Simulation summary

When Ca4MgAl2Si3O14 (space group P1) is calculated with DFT (r2SCAN), the dNN(Si–O) is 1.60 Å, the dNN(Al–O) is 1.71 Å, the dNN(Mg–O) is 1.90 Å and the dNN(Ca–O) is 2.27 Å.

We ran DFT (r2SCAN) on Sr3Pd2Sn4 (space group C2/m) and found that its elastic tensor component C46 is -0.9 GPa.

We ran DFT (r2SCAN) on FeGe4P4 (space group #1) and found that its distance to the convex hull is 72 meV/atom, its E_coh is 3.87 eV/atom and its mass density is 5.01 g cm⁻³.

When HfCu2Au2 (space group R-3m) is calculated with DFT (r2SCAN), the ρ × λ (worst axis) is 13.4 ×10⁻¹⁶ Ω m².

We ran SCAN+rVV10 on TlGaSSe (space group #12) and found that its theoretical smallest direct gap is 1.070 eV.

We ran DFT (r2SCAN) on La6PtN4 (space group #63) and found that its nitrogen 2p occupation number per atom is 3.9 and its N 2p-band center vs. EF (occupied states) is -2.66 eV.

When Ba2Ge3SiO10 (space group #4) (carriers: electrons) is calculated with HSE06 with spin-orbit coupling where it matters, over all directions, the average electron effective mass is 0.49 m0.

We ran r²SCAN+rVV10 on La4Bi2SbP (space group #10) and found that its ρ × λ (worst axis) is 203 ×10⁻¹⁶ Ω m².

When Mo substituting for Ge in L12 Ni3Ge (space group Pm-3m) (1 in 8) is calculated with DFT (r2SCAN), the a is 3.541 Å, the mean dopant–neighbour distance over the 12 closest atoms is 2.499 Å and the change in average atomic volume is 0.696 %.

We ran r²SCAN + SOC on hole-type charge carriers in CaLu2O4 (space group #63) and found that its thermoelectric power at 900 K and a carrier density of 1e+18 cm⁻³ is 785 uV/K, its thermoelectric power at 900 K and a carrier density of 1e+19 cm⁻³ is 587 uV/K, its thermoelectric power at 900 K and a carrier density of 1e+20 cm⁻³ is 389 uV/K and its thermoelectric power at 900 K and a carrier density of 1e+21 cm⁻³ is 201 uV/K.

We ran DFT (r2SCAN) on LaMgPd2In4 (space group #38) and found that its unscreened Drude plasma energy is 3.74 eV, its unscreened plasma energy (minimum over polarisation directions) is 3.51 eV, its lowest volume plasmon energy Ep is 11.99 eV, its plasmonic quality factor −ε1/ε2 at 633 nm is 0.23, its opaque-surface solar absorptance α_sol is 38 % and its daylight transmittance of a 10 nm film is 23 %.

When Ba2PtSi3 (space group #69) is calculated with DFT (r2SCAN), the G-modulus is 39.8 GPa, the Young's modulus is 99.6 GPa, the Poisson's ratio ν is 0.25, the mass density is 6.00 g cm⁻³, the incompressibility K is 65.0 GPa and the universal anisotropy factor AU is 0.35.

We ran DFT (r2SCAN) on Hf2Cu on diamond(001) and found that its interfacial energy per unit area (γ_int) is 2.48 J/m².

When K3GaBi2 (space group #72) is calculated with r²SCAN+rVV10, the distance to the convex hull is 21 meV/atom, the E_coh is 2.25 eV/atom, the mass density is 4.24 g cm⁻³ and the formation energy per atom including spin-orbit coupling is -0.430 eV/atom.

When Sr3Cu2In3 (space group #12) is calculated with DFT (r2SCAN), the partial DOS of Sr 4d states at EF per eV and Sr atom is 0.40, the partial DOS of Cu 3d states at EF per eV and Cu atom is 0.099, the partial DOS of In 5s states at EF per eV and In atom is 0.035 and the partial DOS of In 5p states at EF per eV and In atom is 0.66.

When CoAlCl6 (space group #5) is calculated with hybrid DFT (HSE06), the theoretical monolayer band gap is 3.66 eV.

We ran r²SCAN+rVV10 on C2H8AsNO3 (space group P21) and found that its distance to the convex hull is 114 meV/atom, its E_coh is 3.97 eV/atom and its mass density is 2.11 g cm⁻³.

When Cs2NaTbBr6 elpasolite is calculated with r²SCAN+rVV10 (remark: 4f levels left out), the distance to the convex hull is 0.0 meV/atom and the mass density is 4.35 g cm⁻³.

When a Ca vacancy in CaAg2O4 (space group #88) is calculated with hybrid DFT (HSE06), the (+3/+2) defect level above the top of the valence band is 0.62 eV, the (+3/+2) defect level below the bottom of the conduction band is 1.86 eV, the (-1/-2) defect level above the top of the valence band is 1.39 eV and the (-1/-2) defect level below the bottom of the conduction band is 1.09 eV.

We ran DFT (r2SCAN) on Mg2FeH6 (magnesium iron hexahydride) (space group #225) and found that its mean atomic volume is 7.1 Å³/atom. In the lab, it shows a volume of 7.38 Å³/atom (diffraction).

When Zr2Ru3Al (space group P4/mmm) is calculated with DFT (r2SCAN), the zirconium electric field gradient (Vzz) is 0.20 ×10²¹ V/m², the asymmetry parameter of the electric field gradient at Zr is 0.00, the size of the Zr NMR quadrupolar coupling CQ is 0.852 MHz, the highest Zr NQR frequency is 0.255 MHz, the aluminum electric field gradient (Vzz) is -1.19 ×10²¹ V/m² and the asymmetry parameter of the electric field gradient at Al is 0.00.

We ran SevenNet-l3i5 (machine-learned potential) on the (010) surface of YSc4Hf (space group Amm2) (9.8 Å film) and found that its surface energy σ is 1.02 J/m².

We ran DFT (r2SCAN) on a B-for-Si substitution in Si2N2O (disilicon dinitride oxide) (space group #36) and found that its (+1/0) defect level above the top of the valence band is -0.18 eV and its (0/-1) defect level above the top of the valence band is 0.60 eV.

We ran r²SCAN+rVV10 on the (10-10) face of CdS (cadmium sulphide) (space group #186) (terminated by CdS over CdS) and found that its isotropic surface stress f (tensile positive) is 0.0 N/m.